DFT results

Fe2CuAl2 [I4/mmm], j: 0.6, double counting: fixed, bands: pbesol, kelvin: 600
functional: PBEsol+DMFT at 600 K with J = 0.6 eV and a fixed double counting, paramagnetic
DMFT-calculated electronic gap of the paramagnet: 0.0 eV
m*/m_DFT from DMFT: 2.36
coefficient of the T-linear electronic heat capacity per formula unit in DMFT: 57.0 mJ/(mol K²)
largest persistent on-site moment along one axis in the paramagnetic DMFT solution: 1.02 μ_B
largest single-axis instantaneous local moment from dynamical mean-field theory: 1.91 μ_B

MAB phase manganese aluminium boride [Cmmm], double counting: fixed, kelvin: 600
functional: PBEsol+DMFT at 600 K with a fixed double counting, paramagnetic
DMFT-calculated electronic gap of the paramagnet: 0.0 eV
m*/m_DFT from DMFT: 2.10
coefficient of the T-linear electronic heat capacity per formula unit in DMFT: 34.5 mJ/(mol K²)
long-time local moment from DMFT: 0.80 μ_B
DMFT local moment μ_loc (instantaneous): 2.05 μ_B
measured: Mn2AlB2 (Cmmm): band gap = 0 eV (metallic, no gap)

vanadium aluminum carbide V3AlC2 [P6_3/mmc]
functional: PBEsol+DMFT at 600 K with a fixed double counting, paramagnetic
DMFT-calculated electronic gap of the paramagnet: 0.0 eV
m*/m_DFT from DMFT: 1.22
coefficient of the T-linear electronic heat capacity per formula unit in DMFT: 8.0 mJ/(mol K²)
largest single-axis instantaneous local moment from dynamical mean-field theory: 1.78 μ_B
largest persistent on-site moment along one axis in the paramagnetic DMFT solution: 0.15 μ_B

KTiTe2 [R-3m], double counting: fixed, bands: r2scan, kelvin: 600
functional: r²SCAN+DMFT at 600 K with a fixed double counting, paramagnetic
DMFT-calculated electronic gap of the paramagnet: 0.0 eV
largest persistent on-site moment along one axis in the paramagnetic DMFT solution: 0.87 μ_B
largest single-axis instantaneous local moment from dynamical mean-field theory: 1.60 μ_B

Nb3Zn3N [Fd-3m]
functional: r²SCAN+DMFT at 600 K with a fixed double counting, paramagnetic
DMFT-calculated electronic gap of the paramagnet: 0.0 eV
m*/m_DFT from DMFT: 1.08
coefficient of the T-linear electronic heat capacity per formula unit in DMFT: 13.2 mJ/(mol K²)
largest single-axis instantaneous local moment from dynamical mean-field theory: 1.70 μ_B
largest persistent on-site moment along one axis in the paramagnetic DMFT solution: 0.11 μ_B

strontium molybdenum oxide SrMo2O4 [I4_1/amd], u: 4.0, double counting: following, bands: r2scan, kelvin: 600
functional: r²SCAN+DMFT at 600 K with U = 4 eV, paramagnetic
DMFT-calculated electronic gap of the paramagnet: 1.5 eV
largest persistent on-site moment along one axis in the paramagnetic DMFT solution: 2.75 μ_B
largest single-axis instantaneous local moment from dynamical mean-field theory: 2.92 μ_B

Ti5Mn4Al intermetallic [P4/m], double counting: fixed, bands: pbesol, kelvin: 600
functional: PBEsol+DMFT at 600 K with a fixed double counting, paramagnetic
DMFT-calculated electronic gap of the paramagnet: 0.0 eV
m*/m_DFT from DMFT: 1.38
coefficient of the T-linear electronic heat capacity per formula unit in DMFT: 39.7 mJ/(mol K²)
largest persistent on-site moment along one axis in the paramagnetic DMFT solution: 0.45 μ_B
largest single-axis instantaneous local moment from dynamical mean-field theory: 1.96 μ_B

Ni2Pd3 intermetallic [I4/mmm], double counting: following, bands: r2scan, kelvin: 600
functional: r²SCAN+DMFT at 600 K, paramagnetic
DMFT-calculated electronic gap of the paramagnet: 0.0 eV

V6InSn intermetallic [Amm2]
functional: PBEsol+DMFT at 600 K with a fixed double counting, paramagnetic
DMFT-calculated electronic gap of the paramagnet: 0.0 eV
m*/m_DFT from DMFT: 1.48
coefficient of the T-linear electronic heat capacity per formula unit in DMFT: 38.0 mJ/(mol K²)
largest single-axis instantaneous local moment from dynamical mean-field theory: 2.01 μ_B
largest persistent on-site moment along one axis in the paramagnetic DMFT solution: 0.47 μ_B